At the PET-OMat-S (machine-learned potential) level, ZrNbMoC2 (space group R3m) (remark: without LO-TO splitting) shows a highest optical phonon frequency at Γ of 607 1/cm.
At the r2SCAN level, SiGe7 (space group P3m1) (remark: without LO-TO splitting) shows a highest optical phonon frequency at Γ of 402 1/cm.
According to PET-OMAD-S (machine-learned potential), gray tin (elemental tin) (-0.5% biaxial strain in the (001) plane) (remark: without LO-TO splitting) has a highest optical phonon frequency at Γ of 185 1/cm. As measured, Sn (alpha (diamond cubic), Fd-3m) has a highest zone-centre phonon of 196.7 cm⁻¹ (film, 300 K, Raman mapping).
At the r2SCAN+rVV10 level, Na2SnF6 (space group I4/m) (remark: without LO-TO splitting) shows a highest optical phonon frequency at Γ of 582 1/cm.
According to PET-OMAD-S (machine-learned potential), rock-salt rubidium hydride (remark: without LO-TO splitting) has a highest optical phonon frequency at Γ of 405 1/cm.
At the PBEsol level, ScNaS2 (space group R-3m) (remark: without LO-TO splitting) shows a highest optical phonon frequency at Γ of 340 1/cm.
According to PBE+D4, B2AsSb (space group P-4m2) (+3.6% biaxial strain in the (001) plane) (remark: without LO-TO splitting) has a highest optical phonon frequency at Γ of 636 1/cm.
At the r2SCAN level, tetragonal lanthanum orthovanadate (remark: without LO-TO splitting) shows a highest optical phonon frequency at Γ of 883 1/cm. Measurements on LaVO4 (monoclinic monazite, P21/c) find a highest zone-centre phonon of 874.1 cm⁻¹ (powder, 300 K, Raman spectroscopy).
According to PBEsol, zinc-blende ZnSe (space group F-43m) (+1% biaxial strain in the (111) plane) (remark: without LO-TO splitting) has a highest optical phonon frequency at Γ of 207 1/cm. Experiment gives unstrained ZnSe (zinc blende, F-43m) a highest zone-centre phonon of 205 cm⁻¹ (powder, 300 K, Raman scattering).
At the PET-OMAD-S (machine-learned potential) level, CuAu-ordered Ga2AsSb (space group P-4m2) (remark: without LO-TO splitting) shows a highest optical phonon frequency at Γ of 237 1/cm.
According to PBEsol, HfSiSe (space group P4/nmm) (remark: without LO-TO splitting) has a highest optical phonon frequency at Γ of 335 1/cm.
At the PBEsol level, palladium ditelluride (space group P-3m1) (remark: without LO-TO splitting) shows a highest optical phonon frequency at Γ of 185 1/cm.
At the r2SCAN level, palladium phosphide sulfide (space group P2_1/c) (remark: without LO-TO splitting) shows a highest optical phonon frequency at Γ of 478 1/cm.
According to r2SCAN, NbAsO4 (space group C2/c) (remark: without LO-TO splitting) has a highest optical phonon frequency at Γ of 927 1/cm.
According to PBEsol, rock-salt LaS (space group Fm-3m) (-0.8% biaxial strain in the (001) plane) (remark: without LO-TO splitting) has a highest optical phonon frequency at Γ of 279 1/cm.
According to PBEsol, Au2Lu (space group I4/mmm) (remark: without LO-TO splitting) has a highest optical phonon frequency at Γ of 135 1/cm.
At the PBEsol level, AgIr2W (space group P4/mmm) (remark: without LO-TO splitting) shows a highest optical phonon frequency at Γ of 190 1/cm.
At the PET-OMat-S (machine-learned potential) level, HfMoN (space group P3m1) (remark: without LO-TO splitting) shows a highest optical phonon frequency at Γ of 538 1/cm.
At the PBEsol level, CuPtIrRu (space group P3m1) (remark: without LO-TO splitting) shows a highest optical phonon frequency at Γ of 264 1/cm.
According to PET-OMAD-S (machine-learned potential), tetragonal titanium dihydride (at 12 GPa) (remark: without LO-TO splitting) has a highest optical phonon frequency at Γ of 1444 1/cm.
At the LDA level, cubic aluminium antimonide (at 6 GPa) (remark: without LO-TO splitting) shows a highest optical phonon frequency at Γ of 349 1/cm. Experimentally, AlSb (F-43m) at ambient pressure has a highest zone-centre phonon of 319 cm⁻¹ (infrared reststrahlen reflectivity).
At the PBEsol level, tetragonal YC2 (space group I4/mmm) (-3% uniaxial strain along [001]) (remark: without LO-TO splitting) shows a highest optical phonon frequency at Γ of 1712 1/cm.
At the PET-OMat-S (machine-learned potential) level, TaScS2 (space group P-6m2) (remark: without LO-TO splitting) shows a highest optical phonon frequency at Γ of 393 1/cm.
At the r2SCAN+rVV10 level, VNbS4Br4 (space group C2) (remark: without LO-TO splitting) shows a highest optical phonon frequency at Γ of 606 1/cm.
According to PBEsol, half-Heusler PtScSb (space group F-43m) (remark: without LO-TO splitting) has a highest optical phonon frequency at Γ of 229 1/cm.
At the PBEsol level, Ta2GeSi3 (space group P4mm) (remark: without LO-TO splitting) shows a highest optical phonon frequency at Γ of 346 1/cm.
According to PET-OMat-S (machine-learned potential), hafnium germanate (space group Cmmm) (remark: without LO-TO splitting) has a highest optical phonon frequency at Γ of 772 1/cm.
According to PET-OMat-S (machine-learned potential), Zr3CN2 (space group I4/mmm) (remark: without LO-TO splitting) has a highest optical phonon frequency at Γ of 541 1/cm.
At the PBEsol level, alpha-quartz silicon dioxide (at 2 GPa) (remark: without LO-TO splitting) shows a highest optical phonon frequency at Γ of 1131 1/cm. When SiO2 (P3221) at ambient pressure is measured, the highest zone-centre phonon is 1157 cm⁻¹ (1.5 K, infrared reflectivity fit).
At the r2SCAN+rVV10 level, ordered Zr0.5Ti0.5S3 (space group Pm) (remark: without LO-TO splitting) shows a highest optical phonon frequency at Γ of 573 1/cm.
At the r2SCAN+rVV10 level, Cs2CaF4 (space group I4/mmm) (remark: without LO-TO splitting) shows a highest optical phonon frequency at Γ of 414 1/cm.
At the EAM (force field) level, L11 PtAg (space group R-3m) (remark: without LO-TO splitting) shows a highest optical phonon frequency at Γ of 186 1/cm.